When Cs2NaSb [Fm-3m] is calculated with r²SCAN+rVV10, the volume is 45.6 Å³/atom.

When Mn2CdGe [#107] is calculated with HSE06 (remark: doubtful: the cells may be in different spin or electronic states, so their differences needn't come from the stated change), the volume is 14.8 Å³/atom.

When RbNi4As3 [#123] is calculated with r2SCAN, the volume is 18.1 Å³/atom.

When Ca2MgIr2In3 [#8] is calculated with r2SCAN, the volume is 22.3 Å³/atom.

In experiments on unstrained Mn2AlB2 (Cmmm), the volume is 9.35 Å³/atom (diffraction). We ran optPBE-vdW on Mn2AlB2 MAB phase [#65] (-2.4% biaxial strain in the (100) plane) and found that its volume is 8.8 Å³/atom.

When CsMoO2Cl3 [Imma] is calculated with r²SCAN+rVV10, the volume is 26.9 Å³/atom.

We ran PET-OMAD-S (machine-learned potential) on ordered ZnS0.75Se0.25 [#115] and found that its volume is 20.0 Å³/atom.

When AlTi6O3 [#164] is calculated with r2SCAN, the volume is 12.5 Å³/atom.

When MnCo3Ga4 [#123] is calculated with optB86b-vdW, the volume is 12.0 Å³/atom.

We ran rVV10 on TaHf2S4Te2 [Cm] and found that its volume is 24.6 Å³/atom.

We ran r2SCAN on K7BaW8O24 [#221] and found that its volume is 12.2 Å³/atom.

When Lu2SbBi [#166] is calculated with PBEsol, the volume is 27.8 Å³/atom.